Computed values

When TiV2O4 (Imma) is calculated with HSE, the lattice parameter a is 6.039 angstrom, the c-axis length is 8.406 angstrom, the mass per unit volume is 4.631 g/cm^3 and the mean NN distance is 1.915 angstrom. We ran r²SCAN on Al1 N2 Y1 (P3m1, #156) (+3% axial strain in the [1-100] direction) and found that its lattice parameter a is 3.537 angstrom, its c-axis length is 5.415 angstrom, its mass per unit volume is 4.149 g/cm^3, its mean NN distance is 1.976 angstrom, its smallest first-neighbour distance of aluminum is 1.848 angstrom and its longest Al bond length in the first coordination shell is 2.132 angstrom. When Fe2MnSi (Fm-3m) is calculated with r²SCANh, the lattice parameter a is 5.754 angstrom. As measured, it has a = 5.685 Å (polycrystal, 295 K, X-ray diffraction). We ran HSE on Co3 Cs2 K1 Se6 (C2/m, #12) (+2.4% (100) biaxial strain) and found that its lattice parameter a is 6.348 angstrom, its cell parameter along the b axis is 11.39 angstrom, its c-axis length is 8.183 angstrom, its mass per unit volume is 5.618 g/cm^3, its mean NN distance is 2.689 angstrom and its smallest first-neighbour distance of selenium is 2.436 angstrom. We ran optB88-vdW on Ba2 O8 V2 Zn1 (P21/c, #14) and found that its lattice parameter a is 7.914 angstrom, its cell parameter along the b axis is 16.199 angstrom, its c-axis length is 6.192 angstrom and its β angle is 90.40 °. When Au3 Pd7 (C2/m, #12) is calculated with r²SCAN, the lattice parameter a is 14.39 angstrom, the cell parameter along the b axis is 3.963 angstrom, the c-axis length is 5.620 angstrom, the mass per unit volume is 14.10 g/cm^3, the mean NN distance is 2.795 angstrom and the angle between the a and c axes of the conventional cell is 101.1 °. We ran PBE0 on D0a NbNi3 and found that its lattice parameter a is 4.219 angstrom, its cell parameter along the b axis is 5.025 angstrom and its c-axis length is 4.502 angstrom. Experimentally, it has a = 4.25, b = 5.11, c = 4.54 Å (diffraction, on the paper's own axes). When bcc Mo is calculated with r²SCAN0, the lattice parameter a is 3.135 angstrom. Experiment gives Mo (Im-3m) a = 3.14 Å (bcc, 298 K). We ran GGA-PBEsol on Cd4 S1 Se1 Te2 (P-4m2, #115) and found that its lattice parameter a is 4.417 angstrom, its c-axis length is 12.40 angstrom, its mass per unit volume is 5.599 g/cm^3 and its mean NN distance is 2.660 angstrom. We ran GGA-PBEsol on C1 Cr1 N2 Nb2 (I4/mmm, #139) and found that its lattice parameter a is 3.042 angstrom, its c-axis length is 13.19 angstrom, its mass per unit volume is 7.559 g/cm^3 and its mean NN distance is 2.080 angstrom. We ran r²SCAN on Lu substituting for Sn in chalcopyrite ZnSnP2 (I-42d) (1 in 10) and found that its lattice parameter a is 5.657 angstrom, its c-axis length is 11.37 angstrom, its mean distance between the dopant and its 4 nearest neighbours is 2.627 angstrom and its relative change in volume per atom is 0.638 %. When Cu substituting for Pt in WRhPtNi (I-4m2) (1 in 8) is calculated with r²SCAN, the lattice parameter a is 3.790 angstrom, the c-axis length is 7.571 angstrom, the mean distance between the dopant and its 12 nearest neighbours is 2.644 angstrom and the relative change in volume per atom is -0.752 %. When Ni1 Pd1 Pt1 Si2 (Pmc21, #26) (+1.2% (100) biaxial strain) is calculated with r²SCAN, the lattice parameter a is 2.850 angstrom, the cell parameter along the b axis is 6.915 angstrom, the c-axis length is 6.767 angstrom, the mass per unit volume is 10.37 g/cm^3, the mean NN distance is 2.403 angstrom and the smallest first-neighbour distance of silicon is 2.380 angstrom. When Cl6 Sn1 Zr1 (R-3, #148) is calculated with GGA-PBEsol, the lattice parameter a is 6.496 angstrom, the c-axis length is 17.94 angstrom, the mass per unit volume is 3.212 g/cm^3, the mean NN distance is 2.507 angstrom and the average Cl nearest-neighbor distance is 2.463 angstrom. We ran HSE06+D3 on C5H10N2S2 (C2/c, #15) and found that its lattice parameter a is 10.44 angstrom, its cell parameter along the b axis is 8.804 angstrom, its c-axis length is 7.549 angstrom, its mass per unit volume is 1.556 g/cm^3, its mean NN distance is 1.205 angstrom and its angle between the a and c axes of the conventional cell is 93.85 °. In the lab, it shows a = 10.321, b = 8.881, c = 7.556 Å (120 K, X-ray diffraction, on the paper's own axes). We ran r²SCAN on tetragonal MoB (+1% axial strain in the [001] direction) and found that its lattice parameter a is 3.108 angstrom, its c-axis length is 17.14 angstrom, its mass per unit volume is 8.569 g/cm^3, its mean NN distance is 2.088 angstrom, its smallest first-neighbour distance of boron is 1.864 angstrom and its longest B bond length in the first coordination shell is 1.864 angstrom. In the lab, unstrained MoB (α, MoB type, I41/amd) shows a = 3.11, c = 16.97 Å. In the lab, unstrained MoB (α, tetragonal, I41/amd) shows a density of 8.77 g/cm³. When Fe2 Ge1 Mn1 N1 (I4/mcm, #140) is calculated with GGA-PBEsol (remark: not the ground state), the lattice parameter a is 5.144 angstrom, the c-axis length is 7.583 angstrom, the mass per unit volume is 8.383 g/cm^3, the mean NN distance is 1.970 angstrom and the closest atom–atom distance is 1.864 angstrom. When Mo1 Ru2 (C2/m, #12) is calculated with r²SCAN, the lattice parameter a is 9.967 angstrom, the cell parameter along the b axis is 2.728 angstrom, the c-axis length is 6.459 angstrom, the mass per unit volume is 11.62 g/cm^3, the mean NN distance is 2.627 angstrom and the angle between the a and c axes of the conventional cell is 104.0 °. When YSi2 (P6/mmm) (-1% uniaxial strain along [0001]) is calculated with r²SCAN, the lattice parameter a is 4.088 angstrom, the c-axis length is 3.942 angstrom, the mass per unit volume is 4.223 g/cm^3, the mean NN distance is 2.598 angstrom, the smallest first-neighbour distance of yttrium is 3.075 angstrom and the longest Y bond length in the first coordination shell is 3.075 angstrom. In experiments on unstrained YSi2 (P6/mmm), a = 3.83, c = 4.14 Å (diffraction). In experiments on unstrained YSi2 (hexagonal, P6/mmm), the density is 4.265 g/cm³ (X-ray). When CdHgZn2S4 (R3m) (-1.5% uniaxial strain along [11-20]) is calculated with HSE, the lattice parameter a is 3.999 angstrom, the c-axis length is 39.65 angstrom, the mass per unit volume is 5.247 g/cm^3, the mean NN distance is 2.411 angstrom, the smallest first-neighbour distance of mercury is 2.513 angstrom and the longest Hg bond length in the first coordination shell is 2.523 angstrom. When 2H-CuGaO2 (P63/mmc) (+1% uniaxial strain along [0001]) is calculated with GGA-PBEsol, the lattice parameter a is 2.964 angstrom, the c-axis length is 11.54 angstrom, the mass per unit volume is 6.247 g/cm^3, the mean NN distance is 1.893 angstrom, the smallest first-neighbour distance of oxygen is 1.859 angstrom and the longest O bond length in the first coordination shell is 1.996 angstrom. Experimentally, unstrained CuGaO2 (R-3m) has a density of 6.034 g/cm³ (X-ray). When In3 Mn2 Ni1 (P4/mmm, #123) is calculated with GGA-PBEsol, the lattice parameter a is 3.000 angstrom, the c-axis length is 10.67 angstrom, the mass per unit volume is 8.869 g/cm^3, the mean NN distance is 2.744 angstrom, the smallest first-neighbour distance of nickel is 2.676 angstrom and the longest Ni bond length in the first coordination shell is 3.000 angstrom. We ran r²SCAN on Ga1 Pd2 (Pnma, #62) and found that its lattice parameter a is 5.550 angstrom, its cell parameter along the b axis is 4.056 angstrom and its c-axis length is 7.804 angstrom. Experiment gives it a = 5.483, b = 4.056, c = 7.786 Å (295 K, diffraction, on the paper's own axes). We ran GGA-PBEsol on Ti4IrCo (P4/mmm) and found that its lattice parameter a is 2.999 angstrom, its c-axis length is 9.553 angstrom, its mass per unit volume is 8.554 g/cm^3, its mean NN distance is 2.612 angstrom, its smallest first-neighbour distance of titanium is 2.570 angstrom and its longest Ti bond length in the first coordination shell is 3.324 angstrom. When Al2 Sc3 Zn1 (P4/mmm, #123) (-3% (110) biaxial strain) is calculated with r²SCAN, the lattice parameter a is 3.284 angstrom, the c-axis length is 10.06 angstrom, the mass per unit volume is 3.893 g/cm^3, the mean NN distance is 2.814 angstrom, the smallest first-neighbour distance of zinc is 2.783 angstrom and the longest Zn bond length in the first coordination shell is 2.864 angstrom. When I replacing Se (site 6 of 6) in ordered WSe1.5Te0.5 (P1, #1) (1 out of 12) is calculated with r²SCAN+D3(BJ), the lattice parameter a is 3.364 angstrom, the cell parameter along the b axis is 5.824 angstrom, the c-axis length is 13.89 angstrom, the mean distance between the dopant and its 3 nearest neighbours is 2.778 angstrom and the relative change in volume per atom is 0.960 %. When LiSn2As2 (R-3m) is calculated with revPBE, the lattice parameter a is 4.070 angstrom and the c-axis length is 26.051 angstrom. We ran BLYP on AlB2-type NbB2 (P6/mmm, #191) and found that its lattice parameter a is 3.114 angstrom and its c-axis length is 3.425 angstrom. Measurements on NbB2 (P6/mmm) find a = 3.089, c = 3.3 Å (ε, AlB2 type). We ran r²SCAN on Cu1 Ir1 O5 Sr1 (C2/c, #15) and found that its lattice parameter a is 6.346 angstrom, its cell parameter along the b axis is 9.405 angstrom, its c-axis length is 7.191 angstrom, its mass per unit volume is 6.932 g/cm^3, its mean NN distance is 1.970 angstrom and its angle between the a and c axes of the conventional cell is 109.1 °. When Sn replacing P in Ba1 Ni2 O8 P2 (R-3, #148) (1 out of 8) is calculated with GGA-PBEsol (remark: not the ground state), the lattice parameter a is 4.813 angstrom, the c-axis length is 23.45 angstrom, the mean distance between the dopant and its 4 nearest neighbours is 1.962 angstrom and the relative change in volume per atom is 2.733 %. We ran r²SCAN on HfNb3PdIn (P1) and found that its lattice parameter a is 5.658 angstrom, its cell parameter along the b axis is 5.662 angstrom, its c-axis length is 7.263 angstrom, its mass per unit volume is 10.22 g/cm^3 and its mean NN distance is 2.815 angstrom. When Cl1 I1 Sc1 (P1, #1) is calculated with r²SCAN+D3(BJ), the lattice parameter a is 7.483 angstrom, the cell parameter along the b axis is 7.592 angstrom, the c-axis length is 7.841 angstrom, the mass per unit volume is 3.921 g/cm^3, the mean NN distance is 2.686 angstrom and the smallest first-neighbour distance of chlorine is 2.545 angstrom.